{"formula": "Sr3SF3", "sg": "R-3", "xc": "DFT (r2SCAN)", "remark": "without LO-TO splitting", "highest Γ-point phonon frequency [cm-1]": 284}
{"formula": "Pt2CuAl", "sg": "I4/mmm", "xc": "DFT-PBEsol", "remark": "without LO-TO splitting", "highest Γ-point phonon frequency [cm-1]": 289}
{"formula": "Nb3SiC", "sg": "Cmcm", "xc": "DFT (r2SCAN)", "remark": "without LO-TO splitting", "highest Γ-point phonon frequency [cm-1]": 684}
{"formula": "SnGeSi", "sg": "P3m1", "case": "+2% biaxial strain in the (0001) plane", "xc": "hybrid DFT (HSE06)", "remark": "without LO-TO splitting", "highest Γ-point phonon frequency [cm-1]": 457}
{"formula": "strontium metasilicate", "sg": "R-3", "xc": "DFT (r2SCAN)", "remark": "without LO-TO splitting", "highest Γ-point phonon frequency [cm-1]": 795}
{"formula": "KAgO2", "sg": "Pmmm", "xc": "vdW-DF-C09", "remark": "without LO-TO splitting", "highest Γ-point phonon frequency [cm-1]": 561}
{"formula": "FrBe2BO3F2", "sg": "R32", "case": "-1% biaxial strain in the (0001) plane", "xc": "DFT (r2SCAN)", "remark": "without LO-TO splitting", "highest Γ-point phonon frequency [cm-1]": 1320}
{"formula": "bixbyite Al2O3", "sg": "Ia-3", "experiment": "Al2O3 (corundum, R-3c): highest zone-centre phonon = 751 cm⁻¹ (ceramic, Raman backscattering)", "xc": "hybrid DFT (HSE06)", "remark": "without LO-TO splitting", "highest Γ-point phonon frequency [cm-1]": 826}